Zn
Electron affinity: no stable anion

Ne
Electron affinity: no stable anion

Pd
Electron affinity: 54 kJ/mol

Ag
Electron affinity: 126 kJ/mol

F
Electron affinity: 328 kJ/mol

H
Electron affinity: 73 kJ/mol